Calculated properties

- WMo2O6 (110) (P4_2/mnm), top layer O, then 2 O, from the bulk band edges: r2SCAN+U surface electron affinity χ 4.75 eV
- Sr3CoScO6 (R-3c), at a temperature of 300 K: r2SCAN+U cutoff frequency for 50% of the phonon heat transport in 100 nm grains 123 cm^-1, cutoff frequency for 90% of the phonon heat transport in 100 nm grains 334 cm^-1
- BaZrN2 (100) (P4/nmm), 10.3 Å thin film: HSE12s surface electron affinity χ 1.28 eV
- GeSi5 (001) (P2/c), 4.1 Å layer with hydrogen surface passivation: sX-LDA surface electron affinity χ 3.03 eV
- phosphorus (I4/mmm): DFT (LDA) volume per atom 14.7 Å^3/atom; vs measured: P (Cmce): volume = 19.03 Å³/atom (293 K, diffraction)
- BaPdCuAl (R3m): DFT-r2SCAN V_zz at the Al nucleus 3.90 ×10²¹ V/m², EFG asymmetry parameter η at the Al site 0.00, magnitude of the Al quadrupole coupling constant 13.8 MHz, max. NQR freq. (Al) 4.15 MHz
- Ag3FeF8 (P1): DFT-HSE06 theoretical energy band gap 0.90 eV
- SrAg2Al5 (Immm): DFT-r2SCAN mass per unit volume 4.59 g/cc, formation energy with respect to competing phases 15 meV/atom, density of states at the Fermi level 0.25 per eV per atom